With PBEsol+DMFT at 600 K, paramagnetic, we obtain for LaNiO3 in Pm-3m, no. 221 (double counting: following, kelvin: 600) a DMFT bandgap Eg in the PM phase of 0.0 eV, an effective mass enhancement from dynamical mean-field theory of 2.5, a Sommerfeld parameter γ per f.u. in dynamical mean-field theory (DMFT) of 7.3 mJ/(mol K²), a maximum persistent local magnetic moment along one axis in the paramagnetic state (DMFT) of 0.5 μB and a max. local √⟨m_z²⟩ (DMFT) of 1.32 μB. When LaNiO3 (R-3c) is measured, the Sommerfeld coefficient is 11.7 mJ/(mol K²) (on a single crystal). When LaNiO3 (phase not stated) is measured, the band gap is 0 eV (metallic, no gap).

With PBEsol, quasi-harmonic to first order, at constant pressure, we obtain for CaC6 in R-3m, no. 166 a Cp at room temperature (PBEsol) of 84.7 J/(mol K).

With PET-OMAD-S (machine-learned potential), we obtain for rock-salt InTe a mean linear expansion coefficient α at room temperature of 24.21 ppm/K, a thermodynamic Grüneisen parameter γth at room temperature of 2.339, a heat capacity Cp at room temperature of 51.72 J/(mol K) and an entropy at 298.15 K of 100.84 J/(mol K). As measured, InTe (I4/mcm) has a heat capacity of 50.68 J/(mol K) (298.15 K, adiabatic calorimetry) and a standard entropy of 105.7 J/(mol K) (298 K).

With GGA-PBEsol, we obtain for Al2SbP in P-4m2 a mean linear expansion coefficient α at room temperature of 3.624 ppm/K, a thermodynamic Grüneisen parameter γth at room temperature of 0.495, a heat capacity Cp at room temperature of 87.72 J/(mol K) and an entropy at 298.15 K of 109.92 J/(mol K).

Calculations on LuMg2Ga2 in I4/mmm (element: Lu) with PBEsol, harmonic yield a ratio of upper to lower edge frequency of the lowest phonon band gap (PBEsol, 1 if no gap) of 1.12, a zero-point vibrational energy calculated with PBEsol of 30.2 meV atom⁻¹, a phonon entropy at 298 K calculated with the PBEsol functional of 180.5 J/(mol K), a PBEsol lutetium phonon band center of 68 1/cm, a Lu-sublattice mean force constant with the PBEsol functional of 50 N/m and a Lu RMS thermal displacement per Cartesian direction at 0 K from PBEsol of 0.0389 Å.

Calculations on UMoB4 in P6/mmm, no. 191 with PBEsol, harmonic, at constant volume yield an isochoric heat capacity at T = 298 K from harmonic lattice dynamics (DFT-PBEsol) of 98.4 J/(mol K).

Calculations on YNiSb in F-43m with r2SCAN, quasi-harmonic to first order, at constant pressure, with the electrons' part, if any yield a heat capacity at constant pressure at room temperature (r2SCAN) of 72.6 J/(mol K).

With PBEsol, harmonic, at constant volume, we obtain for KAgSe in P-6m2, no. 187 (element: K) an isochoric heat capacity at T = 298 K from harmonic lattice dynamics (DFT-PBEsol) of 72.9 J/(mol K).